Calculations on triclinic Co3(SeO3)3·H2O in No. 2 with r²SCAN+U yield a magnetization M of 0.00 μB per atom. With DFT-r2SCAN, we obtain for orthorhombic CoPt2 in No. 71 a magnetization M of 0.92 μB per atom. With r²SCAN+rVV10, we obtain for monoclinic Hg2Cd2TeSe3 in No. 5 a magnetization M of 0.00 μB per atom. Calculations on tetragonal Rh4PdGa3 in No. 123 with DFT-r2SCAN yield a magnetization M of 0.14 μB per atom. Calculations on fct CoPt ((001) in-plane biaxial strain of -1.5%) with DFT-r2SCAN yield a magnetization M of 1.20 μB per atom. Experimentally, unstrained CoPt (P4/mmm) has a net moment of 1.2 μB/atom. With DFT-r2SCAN, we obtain for orthorhombic Zn2BeO3 in No. 36 a magnetization M of 0.00 μB per atom. Calculations on the (11-20) surface of CoAgCu2 in R3m (3.9 Å film) with DFT-r2SCAN yield a magnetization M of 0.47 μB per atom. Calculations on orthorhombic Mn2Mo2Cr3Ru in No. 47 (under 6 GPa) with DFT-PBEsol (remark: doubtful) yield a magnetization M of 0.32 μB per atom.